crystal	symmetry	case	experimental value	functional	remark	result
CaAgAu2Zn2	P-3m1	-	-	r2SCAN	-	energy above hull 8 meV/atom; cohesive energy 2.90 eV/atom; states at Fermi level 0.33 per eV per atom; unenhanced Sommerfeld coefficient 4.68 mJ/(mol K²); density 9.74 g/cm³; formation energy with spin-orbit coupling -0.457 eV/atom
PtCu2Y2Ba3O10	C2/m, no. 12	-	volume = 14.38 Å³/atom (diffraction)	r2SCAN	-	volume at 300 K 14.56 Å³/atom; density at 300 K 6.79 g/cm³; static bulk modulus 114 GPa; bulk modulus at 0 K 111 GPa; bulk modulus at 300 K 108 GPa; heat capacity at constant pressure at 300 K 380 J/(mol K)
amorphous 56.6In2O3·20.4Ga2O3·23HfO2	-	-	-	r2SCAN+rVV10	a learned potential made the glass	vibrational entropy at 300 K 2.61 k_B per atom; zero-point energy 63.2 meV/atom
cobalt disilicide (CoSi2)	I4/mcm, no. 140	-	CoSi2 (Fm-3m): Sommerfeld coefficient = 3.69 mJ/(mol K²) (low-temperature specific heat)	PBEsol+DMFT	-	electronic heat capacity coefficient γ 2.763 mJ/(mol K²)
ZnRhSrSi2	I-4m2, no. 119	-	-	r2SCAN	-	energy above hull 97 meV/atom; cohesive energy 4.18 eV/atom; states at Fermi level 0.52 per eV per atom; unenhanced Sommerfeld coefficient 6.10 mJ/(mol K²); density 5.74 g/cm³
Ir3VTi2	Pmmm, no. 47	-	-	r2SCAN	-	energy above hull 70 meV/atom; cohesive energy 6.69 eV/atom; states at Fermi level 0.82 per eV per atom; unenhanced Sommerfeld coefficient 11.58 mJ/(mol K²); density 13.79 g/cm³; formation energy with spin-orbit coupling -0.783 eV/atom
AlNaSi3O8	P-1, no. 2	-	heat capacity = 205 J/(mol K) (298.15 K, evaluated compilation)	a learned potential, quasi-harmonic to first order, at constant pressure, without any electrons' part, on a structure that the potential relaxed and DFT didn't	-	heat capacity at constant pressure at 300 K by a learned potential 204 J/(mol K)
FeV10	C2/m, no. 12	-	-	r2SCAN	-	energy above hull 5 meV/atom; cohesive energy 4.70 eV/atom; states at Fermi level 1.12 per eV per atom; unenhanced Sommerfeld coefficient 29.1 mJ/(mol K²); density 6.55 g/cm³
TaRhBa2O6	Fm-3m, no. 225	-	-	PBEsol	-	lowest optical phonon at the zone centre (negative if imaginary) 121.8 cm⁻¹; mean linear thermal expansion coefficient at 300 K 7.222 10⁻⁶/K; mean Grüneisen parameter at 300 K 1.558; heat capacity at constant pressure at 300 K 202.1 J/(mol K); entropy at 298.15 K 223.2 J/(mol K); birefringence (extraordinary less ordinary index) 0.000
Mg3Mn5O16B4	P1, no. 1	element: O	-	harmonic phonons (r2SCAN, with PBEsol+U's Born charges)	-	ratio of the lowest phonon gap's upper edge to its lower (1 if there is no gap) by r2SCAN 1.09; zero-point energy by r2SCAN 90.6 meV per atom; vibrational entropy at 298 K by r2SCAN 412 J/(mol K); harmonic heat capacity at 298 K by r2SCAN 465 J/(mol K); mean frequency of O's vibrations by r2SCAN 489 cm⁻¹; mean force constant of O by r2SCAN 299 N/m
Y4Rh4Ga	C2/m	-	-	r2SCAN	-	energy above hull 31 meV/atom; cohesive energy 5.44 eV/atom; states at Fermi level 0.52 per eV per atom; unenhanced Sommerfeld coefficient 11.16 mJ/(mol K²); density 7.48 g/cm³
Ba8Sb5S	I-4, no. 82	-	-	r2SCAN+rVV10	-	energy above hull 33 meV/atom; cohesive energy 3.93 eV/atom; states at Fermi level 0.67 per eV per atom; unenhanced Sommerfeld coefficient 22.1 mJ/(mol K²); density 5.25 g/cm³; formation energy with spin-orbit coupling -1.450 eV/atom
Zr5Mg	P-62m, no. 189	-	-	r2SCAN	-	energy above hull 62 meV/atom; cohesive energy 4.97 eV/atom; states at Fermi level 0.79 per eV per atom; unenhanced Sommerfeld coefficient 11.22 mJ/(mol K²); density 5.76 g/cm³
CuCo2Cr6Se12	C2/m	-	-	r2SCAN	-	energy above hull 50 meV/atom; cohesive energy 3.74 eV/atom; states at Fermi level 0.23 per eV per atom; unenhanced Sommerfeld coefficient 11.1 mJ/(mol K²); density 5.97 g/cm³
VNiO4	P2/c, no. 13	-	-	PBEsol+DMFT	-	electronic heat capacity coefficient γ 31.740 mJ/(mol K²)
PdCa2Si	Amm2, no. 38	-	-	r2SCAN	-	energy above hull 67 meV/atom; cohesive energy 3.89 eV/atom; states at Fermi level 0.54 per eV per atom; unenhanced Sommerfeld coefficient 5.08 mJ/(mol K²); density 3.60 g/cm³
Au5AgGe	P4/mmm, no. 123	-	-	r2SCAN	-	energy above hull 55 meV/atom; cohesive energy 3.39 eV/atom; states at Fermi level 0.28 per eV per atom; unenhanced Sommerfeld coefficient 4.62 mJ/(mol K²); density 15.16 g/cm³; formation energy with spin-orbit coupling 0.022 eV/atom
Zr2V12P7	P-6	-	-	r2SCAN	-	energy above hull 0.0 meV/atom; cohesive energy 5.32 eV/atom; states at Fermi level 0.52 per eV per atom; unenhanced Sommerfeld coefficient 25.4 mJ/(mol K²); density 5.96 g/cm³
amorphous 52.8SiO2·32.1BaO·11.4GeO2·3.6B2O3	-	-	-	r2SCAN+rVV10	a learned potential made the glass	vibrational entropy at 300 K 2.35 k_B per atom; zero-point energy 87.0 meV/atom
barium cobaltite (BaCoO3)	Cmcm, no. 63	-	-	PBEsol+DMFT	-	electronic heat capacity coefficient γ 65.60 mJ/(mol K²)
cobalt sulfarsenide (CoAsS)	Pmn21, no. 31	-	-	r2SCAN	-	vibrational entropy (50 K) 2.1 J/(mol K); vibrational entropy (100 K) 12.6 J/(mol K); vibrational entropy (200 K) 41.7 J/(mol K); vibrational entropy (298 K) 66.0 J/(mol K); vibrational entropy (600 K) 114.3 J/(mol K); vibrational entropy (1000 K) 151.5 J/(mol K)
Hf4InC2As	P-6m2	-	-	r2SCAN	-	energy above hull 42 meV/atom; cohesive energy 6.69 eV/atom; states at Fermi level 0.37 per eV per atom; unenhanced Sommerfeld coefficient 6.88 mJ/(mol K²); density 11.51 g/cm³; formation energy with spin-orbit coupling -0.948 eV/atom
ZnPt2Mn	I4/mmm, no. 139	-	-	r2SCAN	-	energy above hull 0.0 meV/atom; cohesive energy 4.71 eV/atom; states at Fermi level 0.20 per eV per atom; unenhanced Sommerfeld coefficient 1.88 mJ/(mol K²); density 14.67 g/cm³; formation energy with spin-orbit coupling -0.671 eV/atom
magnesium tungstate (MgWO4)	Pbcn, no. 60	-	MgWO4 (monoclinic, P2/c): standard entropy = 101.2 J/(mol K) (298 K)	r2SCAN	-	vibrational entropy (50 K) 5.4 J/(mol K); vibrational entropy (100 K) 22.2 J/(mol K); vibrational entropy (200 K) 64.2 J/(mol K); vibrational entropy (298 K) 103.2 J/(mol K); vibrational entropy (600 K) 189.6 J/(mol K); vibrational entropy (1000 K) 261.6 J/(mol K)
TiIn3Y3S8	R-3m, no. 166	-	-	r2SCAN+rVV10	-	vibrational entropy (50 K) 82 J/(mol K); vibrational entropy (100 K) 202 J/(mol K); vibrational entropy (200 K) 399 J/(mol K); vibrational entropy (298 K) 534 J/(mol K); vibrational entropy (600 K) 786 J/(mol K); vibrational entropy (1000 K) 975 J/(mol K)
amorphous W68Y20Al12	-	-	-	r2SCAN	a learned potential made the glass; the alloy has partly unmixed	vibrational entropy at 300 K 4.51 k_B per atom; zero-point energy 27.4 meV/atom
Co2Ti6N	P21/c, no. 14	-	-	r2SCAN	-	energy above hull 99 meV/atom; cohesive energy 5.27 eV/atom; states at Fermi level 0.74 per eV per atom; unenhanced Sommerfeld coefficient 15.66 mJ/(mol K²); density 5.47 g/cm³
Cu3PO4F3	R3, no. 146	-	-	r2SCAN	-	vibrational entropy (50 K) 33 J/(mol K); vibrational entropy (100 K) 86 J/(mol K); vibrational entropy (200 K) 179 J/(mol K); vibrational entropy (298 K) 254 J/(mol K); vibrational entropy (600 K) 415 J/(mol K); vibrational entropy (1000 K) 547 J/(mol K)
NiCoZrHf	F-43m, no. 216	-	-	r2SCAN	-	energy above hull 100 meV/atom; cohesive energy 5.69 eV/atom; states at Fermi level 0.77 per eV per atom; unenhanced Sommerfeld coefficient 7.28 mJ/(mol K²); density 9.97 g/cm³; formation energy with spin-orbit coupling -0.340 eV/atom
Rh2Cr	C2/m, no. 12	-	-	PBEsol+DMFT	-	electronic heat capacity coefficient γ 14.649 mJ/(mol K²)
MnP-type nickel monosilicide	-	-	Sommerfeld coefficient = 1.73 mJ/(mol K²)	r2SCAN	-	electron phonon coupling lambda 0.23; three lowest branches share of lambda 26 %; superconducting temperature 0.00 K; superconducting temperature anisotropic 0.00 K; Sommerfeld coefficient with phonon enhancement 1.4 mJ/(K² mol of formula units); states of both spins at Fermi level 0.25 per eV per atom
Al4Pt3Co	R3, no. 146	-	-	PBEsol+DMFT	-	electronic heat capacity coefficient γ 17.856 mJ/(mol K²)